DFT results

Ca₃In₂P₄ [No. 58]
functional: r²SCAN + spin-orbit coupling
undoped conductivity over relaxation time (600 K): 6.7e-05 ×10¹⁸ per Ω m s
undoped conductivity over relaxation time (900 K): 0.0052 ×10¹⁸ per Ω m s

Cs₃TaS₄ [No. 62], at 300 K
functional: r²SCAN+rVV10
lattice thermal conductivity: 0.27 W/(m K)
isotopically pure lattice thermal conductivity: 0.27 W/(m K)
lattice thermal conductivity in 100 nm grains: 0.25 W/(m K)
lattice thermal diffusivity: 0.24 mm²/s
isochoric heat capacity: 1.10 MJ/(m³ K)
heat capacity weighted anharmonic linewidth percent of frequency: 7.6

Sr₂SnI₆ [No. 166], at 2 GPa
functional: rev-vdW-DF2
volume: 39.2 Å³/atom

Pd₂GaAl [No. 4]
functional: r²SCAN
interband ε2 (0.5 eV): 22
interband ε2 (0.75 eV): 48
interband ε2 (1 eV): 35
interband ε2 (1.25 eV): 26
interband ε2 (1.5 eV): 23
interband ε2 (2 eV): 21

Ra₂EuWO₆ [No. 225]
functional: r²SCAN
formation energy: -2.96 eV/atom

Zr2Rh4Pt2B [I4/mmm]
functional: r²SCAN
field gradient Vzz (Zr): 0.44 ×10²¹ V/m²
field gradient's asymmetry (Zr): 0.00
quadrupole coupling size (Zr): 1.87 MHz
highest NQR line (Zr): 0.562 MHz
field gradient Vzz (Rh): -2.81 ×10²¹ V/m²
field gradient's asymmetry (Rh): 0.80

zinc tin nitride (ZnSnN₂) [No. 115]
functional: HSE06
magnetic moment: 0.00 μB/atom

zircon-type LuVO4 [I41/amd], V vacancy, in the growth that favours it most
functional: r²SCAN with HSE06 band edges
remark: further charges may be stable
formation energy with Fermi level at valence band top (charge +2): 1.66 eV
formation energy with Fermi level at valence band top (charge +1): 3.42 eV
formation energy with Fermi level at valence band top (charge 0): 6.43 eV
formation energy with Fermi level at valence band top (charge -1): 9.40 eV
formation energy with Fermi level at valence band top (charge -2): 13.12 eV

orthorhombic perovskite lanthanum scandate
functional: an optimally tuned hybrid with spin-orbit coupling
calculated band gap: 6.38 eV
experiment: band gap 6.0 eV (onset of optical conductivity)

SrRh₂Cu [No. 160]
functional: r²SCAN
electrons per atom (filled shells, Rh 4d): 8.4
band centre from the Fermi level (filled shells, Rh 4d): -2.53 eV
electrons per atom (filled shells, Cu 3d): 9.8
band centre from the Fermi level (filled shells, Cu 3d): -2.70 eV

Ag₂MgSnS₄ [No. 111], lithium incorporated on the magnesium sublattice, in the growth that favours it most
functional: r²SCAN with HSE06 band edges
formation energy with Fermi level in mid gap: 0.23 eV

RuPt2AgAl2 [P-4m2]
functional: r²SCAN+SOC
density of states within about 0.2 eV of the Fermi level: 0.645 states/eV per atom

tetragonal Nb₅Ge₃
functional: r²SCAN
rms displacement along one axis at 0 K (Nb): 0.034 Å
rms displacement along one axis at 0 K (Ge): 0.037 Å

β-Mg₂Si (110)/rhombohedral NiBr₂ (0001)
functional: r²SCAN+rVV10
work of separation: 0.29 J/m²
shortest distance across: 3.24 Å
interface dipole: -0.77 eV

SrYPt₁₀ [No. 47]
functional: r²SCAN
nearest neighbours (Pt–Pt): 2.66 Å
nearest neighbours (Y–Pt): 3.04 Å
nearest neighbours (Sr–Pt): 3.14 Å

Ca₃CdS₄ [No. 215]
functional: r²SCAN
lattice thermal conductivity along a at 300 K by the Boltzmann equation in r2SCAN: 5.50 W/(m K)
lattice thermal conductivity along b at 300 K by the Boltzmann equation in r2SCAN: 5.50 W/(m K)
lattice thermal conductivity along c at 300 K by the Boltzmann equation in r2SCAN: 5.50 W/(m K)
free path beyond which half of the heat is carried at 300 K by the Boltzmann equation in r2SCAN: 20.4 nm
mean lattice thermal conductivity with one isotope of each element at 300 K by the Boltzmann equation in r2SCAN: 5.57 W/(m K)
share of the heat-carrying phonons' scattering that is by four-phonon collisions at 300 K by the Boltzmann equation in r2SCAN: 10.3 %

titanium dioxide (TiO₂) [No. 33]
functional: HSE06
lowest optical phonon at the zone centre (negative if imaginary): 24.77 cm⁻¹

Ba3Pb2MgO6 [P-3m1]
functional: r²SCAN
electron mass (in the ab plane): 0.43 m_e
electron mass (along c): 0.71 m_e

BaMgPF [No. 129], at 300 K
functional: r²SCAN
lattice thermal conductivity (a): 7.2 W/(m K)
lattice thermal conductivity (b): 7.2 W/(m K)
lattice thermal conductivity (c): 3.2 W/(m K)

Cs₃InS₃ [No. 12], at 300 K
functional: r²SCAN+rVV10
lattice thermal conductivity: 0.55 W/(m K)
isotopically pure lattice thermal conductivity: 0.55 W/(m K)
lattice thermal conductivity in 100 nm grains: 0.46 W/(m K)
lattice thermal diffusivity: 0.51 mm²/s
isochoric heat capacity: 1.08 MJ/(m³ K)
heat capacity weighted anharmonic linewidth percent of frequency: 6.3

CeCO [No. 12]
functional: r²SCAN
density of states within about 0.2 eV of the Fermi level: 1.504 states/eV per atom

MgSn₃Br₈ [No. 21]
functional: r²SCAN+rVV10
volume: 33.3 Å³/atom

La₀.₅Y₀.₅Sc₀.₂₅In₀.₇₅O₃/Ba₀.₅Ca₀.₅ZrO₃ heterojunction (substrate: Ba₀.₅Ca₀.₅ZrO₃(001))
functional: a dielectric-dependent hybrid + spin-orbit coupling
remark: this method failed a lab check: barrier for electrons
electron barrier from the first layer into the second: -0.284 eV

Ni5GaAs2 [Immm]
functional: r²SCAN
bulk modulus: 171 GPa